DFT results

Formula	Symmetry	System	Functional	Remark	Result	measured
Lu2RhCuGe4	Amm2	on the lattice of La2RhCuGe4	DFT-PBEsol	-	average DOS within approximately ±0.2 eV of the Fermi level 0.342 states/eV per atom	-
monoclinic Al2O3 (100) with a tetragonal ZrO2 (001) overlayer	-	-	r2SCAN+rVV10 with HSE06 band edges	-	valence band offset of the film with respect to the substrate -1.66 eV; conduction band offset of the film with respect to the substrate -2.61 eV	-
a-Zr-Hf-La-O (cation ratio Zr:Hf:La = 36:35:29)	-	-	r2SCAN+rVV10	a learned potential made the glass	average Born effective charge of Hf 4.88 e; average Born effective charge of La 4.22 e; average Born effective charge of O -2.56 e; average Born effective charge of Zr 5.02 e	-
cubic SrTiO3 (110) (distorted by relaxation) on tetragonal RuO2 (100)	-	-	r2SCAN+rVV10	it rests on a soft mode; an idealized interface; this method failed its lab check	reciprocal of the relaxed-ion interface capacitance per unit area 1.0 m²/F; relaxed-ion interfacial contribution to the equivalent oxide thickness 0.4 Å	-
La3Ta2N6	I4/mmm	-	DFT-r2SCAN	-	N(E_F) with SOC 0.16 per eV per atom; cohesive energy including spin-orbit coupling 6.67 eV/atom	-
TiSi2O6	C2/c	Ga_Ti	r2SCAN, against HSE06's band edges	-	acceptor ionization energy 1.85 eV; trap depth of the deepest defect level, relative to the nearest band edge 1.85 eV	-
RhAuIn2	P4/mmm	-	DFT-r2SCAN	-	⟨q_Bader⟩(Rh) -0.71 e; ⟨q_Bader⟩(Au) -0.72 e; ⟨q_Bader⟩(In) 0.71 e	-
zinc tungstate	P2/c	-	PBE+D3	-	cell length a 4.696 Å; unit cell dimension b 5.766 Å; cell parameter along the c axis 4.939 Å; beta 90.63 deg	a = 4.68, b = 5.712, c = 4.933 Å (wolframite, powder x-ray diffraction, on the paper's own axes)
Fe3Ni	Cmmm	-	DFT-r2SCAN	-	ρ_calc 8.18 g/cm^3; energy above the lowest-energy combination of other phases 38 meV per atom; energy of cohesion 4.69 eV/atom; total density of states (TDOS) at E_F 0.71 per eV per atom	-
InGaO3 II	-	Ga_i	r2SCAN with HSE06 band edges	further charges may be stable	zero-phonon energy for hole capture at a centre of charge +1 2.83 eV; lattice relaxation energy for hole capture by the +1 charge state 0.58 eV; average phonon energy for hole capture in charge state +1 57 meV; lower-bound Huang-Rhys factor for capture of a hole by the defect with charge +1 10.3; crossing-point barrier for nonradiative multiphonon hole capture by the center in charge state +1 2.16 eV; luminescence peak if a centre of charge +1 captures a hole radiatively 2.24 eV	-
Ti2V3Ru	P63/mmc	-	DFT-r2SCAN	-	σ_abs/V for a small spherical nanoparticle in water at λ = 400–700 nm 11 μm²/μm³; σ_abs/V for a small spherical nanoparticle in water at λ = 700–1350 nm 2.7 μm²/μm³	-
Ba2GdNbO6	I4/m	-	DFT-r2SCAN	-	energy above hull (E_hull) 0.0 meV per atom; energy of cohesion 6.50 eV/atom; ρ_calc 6.71 g/cm^3	-